Simulation summary

Q: What does r²SCAN+D3(BJ) give for monoclinic SnMg2GeO6 (C2/m)?
A: The average electronic part of the relative permittivity is 3.719 and the n_avg (long-wavelength limit, mean over directions) is 1.928.

Task: estimate the r²SCAN with HSE06 band edges result for interstitial V in LaV3O9 (P21/m) (remark: further charges may be stable).
Answer: zero-phonon energy for hole capture at a centre of charge +2 2.15 eV, E_rel (h⁺ capture at q = +2) 0.68 eV, mean energy of the phonons coupled to hole capture by a centre of charge +2 78 meV, classical activation barrier to radiationless hole capture at a centre of charge +2 0.79 eV, PL band maximum ħω_max for radiative capture of a VBM hole in charge state +2 1.47 eV and emission bandwidth at 300 K for hole capture by a center of charge +2 0.57 eV

Q: What does OFR2 give for β-Ga2Se3 (Cc)?
A: The theoretical minimum direct band gap is 1.32 eV.
In experiments on it, the band gap is 1.98 eV (β, 300 K, electrical).

Q: What does r²SCAN shifted to the HSE06 gap give for monoclinic calcium bismuth oxide (CaBiO3) (C2/c)?
A: The index of refraction along b at a wavelength of 589 nm is 2.75, the refractive index at 589 nm in a direction 40° from the a axis is 3.01 and the index of refraction at 589 nm for light polarized 20° from the c-axis is 3.05.

Task: estimate the r²SCAN+rVV10 result for trigonal CaSb4Te7 (P-3m1).
Answer: K_0 32 GPa

Task: estimate the PET-OMat-S (machine-learned potential) result for tetragonal MgPtPd2 intermetallic (P4/mmm) ((001) in-plane biaxial strain of -2%).
Answer: strain-induced change in total energy 3.940 meV/atom and mean in-plane normal stress in the tension-positive convention -2.039 GPa

Q: What does r²SCAN+U+rVV10 give for monoclinic potassium lead manganese bromide (KPb2MnBr8) (P2/m)?
A: The main component V_zz of the EFG tensor at Mn is 1.69 ×10²¹ V/m², the electric field gradient asymmetry η at the manganese nucleus is 0.30, the magnitude of the Mn quadrupole coupling constant is 13.5 MHz and the position of the highest-frequency peak in the manganese NQR spectrum is 3.98 MHz.

Task: estimate the DFT-r2SCAN result for P replacing Se (P_Se) (next to 1 Ta and 2 W) in orthorhombic tantalum niobium tungsten selenide (Ta2NbWSe8) (Pmm2) (substituted fraction x = 1/16) (remark: doubtful: it includes the strain energy of another functional's geometry).
Answer: substitution energy E_sub 1.26 eV

Task: estimate the DFT-PBEsol result for trigonal barium cadmium phosphide (BaCd2P2) (P-3m1) (+3% (11-20) biaxial strain, out-of-plane dimension fixed).
Answer: theoretical E_g^dir 0.473 eV
Measurements on unstrained BaCd2P2 (P-3m1) find a band gap of 1.46 eV (powder, photoluminescence).

Q: What does r²SCAN+rVV10 give for PbInS2Br (P21/m)?
A: The formation enthalpy is -0.77 eV atom⁻¹.

Task: estimate the DFT-r2SCAN result for zinc-blende BeTe.
Answer: C11 102 GPa, C12 38.5 GPa and C44 52.5 GPa
Measurements on BeTe (F-43m) find a C11 of 89 GPa (film, Raman frequencies of folded acoustic phonons).

Task: estimate the r²SCAN+U result for elpasolite PuNaCs2Cl6.
Answer: magnitude of the Na quadrupole coupling constant 0.194 MHz, position of the highest-frequency peak in the sodium NQR spectrum 0.097 MHz, main component V_zz of the EFG tensor at Cl 3.32 ×10²¹ V/m², electric field gradient asymmetry η at the chlorine nucleus 0.04, magnitude of the Cl quadrupole coupling constant 6.55 MHz and position of the highest-frequency peak in the chlorine NQR spectrum 3.28 MHz

Task: estimate the DFT-r2SCAN result for cubic MnCoPtZn intermetallic (F-43m).
Answer: total magnetic moment per atom 0.00 μB per atom

Task: estimate the DFT-r2SCAN result for monoclinic SrAg3Ga3 intermetallic (P2_1/m).
Answer: Sr 4d PDOS at E_F (states/eV/Sr atom) 0.49, Ag 4d PDOS at E_F (states/eV/Ag atom) 0.064, Ga 4s PDOS at E_F (states/eV/Ga atom) 0.057 and Ga 4p PDOS at E_F (states/eV/Ga atom) 0.45

Task: estimate the DFT-r2SCAN result for hexagonal rubidium potassium rhenium oxide (Rb3KRe2O9) (P6_3/mmc) (remark: has imaginary modes).
Answer: maximum imaginary frequency in the phonon spectrum (given as negative) -128 cm^-1 and ω_max 929 cm^-1

Task: estimate the DFT-HSE06 result for P on Se's site in ZrSe3 (P21/m) (site 2e at 0.04 0.25 0.83).
Answer: (0/-1) level relative to the valence band maximum 0.47 eV and (0/-1) level's depth below the conduction band minimum 0.57 eV

Task: estimate the DFT-r2SCAN result for La2PtO4 (I4/mmm).
Answer: formation enthalpy -2.74 eV atom⁻¹

Q: What does DFT-r2SCAN give for 119Sn Mössbauer spectroscopy of orthorhombic Ba6Ag5Sn intermetallic (Immm)?
A: The isomer shift (IS) at the Sn site relative to CaSnO3 or SnO2 is 2.07 mm/s, the QS(Sn) is -0.51 mm/s, the main component V_zz of the EFG tensor at Sn is 5.45 ×10²¹ V/m² and the electric field gradient asymmetry η at the tin nucleus is 0.93.

Task: estimate the DFT-r2SCAN result for Li4YPu3S8 (R-3m).
Answer: effective mass of electrons 6.00 m_0

Task: estimate the DFT-r2SCAN result for orthorhombic Hf3Ti2Al intermetallic (Cmmm).
Answer: total magnetic moment per atom 0.00 μB per atom

Q: What does DFT-r2SCAN give for orthorhombic Ni8ZnSn2 intermetallic (Immm)?
A: The Ni 3d PDOS at E_F (states/eV/Ni atom) is 1.01, the Zn 3d PDOS at E_F (states/eV/Zn atom) is 0.014, the Sn 5s PDOS at E_F (states/eV/Sn atom) is 0.054 and the Sn 5p PDOS at E_F (states/eV/Sn atom) is 0.29.

Task: estimate the DFT-r2SCAN result for tetragonal indium aluminum nitride (InAlN2) (I-42d).
Answer: formation enthalpy -0.83 eV atom⁻¹

Q: What does DFT-r2SCAN give for AgAl3As2Se2 (P-4m2) (at 600 K)?
A: The median heat-carrier MFP is 4.9 nm, the v_median of heat-carrying phonons is 1.9 km/s and the κ-weighted median phonon relaxation time is 2.6 ps.

Task: estimate the r²SCAN+rVV10 result for a-SiAlZrOxNy (Si:Al:Zr = 81:12:7, O:N = 34:66) (remark: a learned potential made the glass; this method failed its lab check; its conductivities tend to be low).
Answer: thermal conductivity at 300 K from Allen-Feldman theory 1.15 W/m-K and D_th at 300 K 0.555 mm²/s